DFT results

We ran HSE06@PBE on KInSe₂ (space group I4/mcm) (at the lattice parameters of TlInSe₂) and found that its computed band gap is 2.66 eV. As measured, KInSe2 (C2/c) has a band gap of 2.71 eV (film, UV/visible spectroscopy). When GaAs–AlAs alloy (25% AlAs) doped with Be to 10^18.35 cm⁻³, grown at 400 °C, anion share 1 and a hydrogen partial pressure of 10^−1 bar, with a post-growth anneal at 400 °C is calculated with HSE (33% exact exchange) defect energies in mass action (remark: in holes, at the solubility limit), the log10 of the doping limit per cm³ is 16.82. We ran HSE06 on Ba₃Tc₂O₇ (space group I4/mmm) and found that its largest atomic moment is 1.63 μB and its magnetisation is 0.00 T. When beta-cristobalite SiO2 (space group I-42d) (+2% uniaxial strain along [001]) is calculated with PBEsol, the mean transverse strain is -0.649 %. When BaPbSn₂O₆ (space group P4/nbm) is calculated with PBE, the computed band gap is 1.16 eV. When (Cl₂)₂·H₂O (space group Fdd2) is calculated with r²SCAN+D4, the formation energy is -0.52 eV per atom. We ran r²SCAN+rVV10 on CdAlSbTe (space group Cc) and found that its density is 5.09 g/cm³, its energy above competing phases is 39 meV/atom and its cohesive energy is 2.93 eV/atom. We ran r²SCAN on CaGa (space group Cmcm) (at the lattice parameters of CaSi) and found that its density of states within about 0.2 eV of the Fermi level is 0.617 states/eV per atom, its mean Fermi velocity is 4.484 10⁵ m/s, its Drude plasma energy (mean over directions) is 4.219 eV and its resistivity times mean free path, ρλ (mean over directions) is 14.71 10⁻¹⁶ Ω m². When a two-dimensional structure of ZrSnS₄ (space group C2/m) (3 monolayers) is calculated with LDA, the cleavage energy is 0.27 J/m². We ran r²SCAN on K3ReH6 (space group Fm-3m) and found that its net magnetic moment is 0.00 μB per atom. We ran PBEsol on nitrogen on the oxygen site in stolzite (lead tungstate) (1 of 16 replaced) and found that its lattice constant a is 5.427 Å, its lattice constant c is 11.86 Å, its mean distance from the doped site to its nearest neighbour is 1.839 Å and its change in volume per atom is -1.782 %. When a two-dimensional structure of ordered W₀.₅Mo₀.₅SSe (space group Cm) (layer number N = 1) is calculated with PBE+D3(BJ), the cleavage energy is 0.54 J/m². We ran PBEsol on ordered RbTa₀.₅Nb₀.₅O₃ (space group Pmm2) (remark: doubtful) and found that its hole mass (harmonic mean over directions) is 1.624 m_e. When InGaN2 (space group P3m1) (+2.4% biaxial strain in the (0001) plane) is calculated with PBEsol, the strain normal to the (0001) plane is -1.472 %. We ran r²SCAN on BaRh2SnSb (space group I4mm) and found that its formation energy is -0.72 eV per atom. When zinc blende gallium arsenide (uniaxial [110] strain of -1.5%, laterally clamped) is calculated with PBEsol, the computed smallest direct gap is 0.440 eV. In the lab, unstrained GaAs (F-43m) shows a band gap of 1.42 eV (300 K).